First-principles data

Within r2SCAN+D3(BJ), Ag1 Ca1 Sb1 (#216) (remark: doubtful: the gap is so narrow that the bands may be inverted) is found to have a harmonic mean of the directional hole effective masses of 0.094 m0. Experiment gives Ag1 Ca1 Sb1 (Pnma) a hole mass of 0.5 m_e (polycrystal, 323 K, Seebeck and Hall data).
Within DFT (PBEsol), orthorhombic perovskite MgTiO3 is found to have a harmonic mean of the directional hole effective masses of 0.706 m0.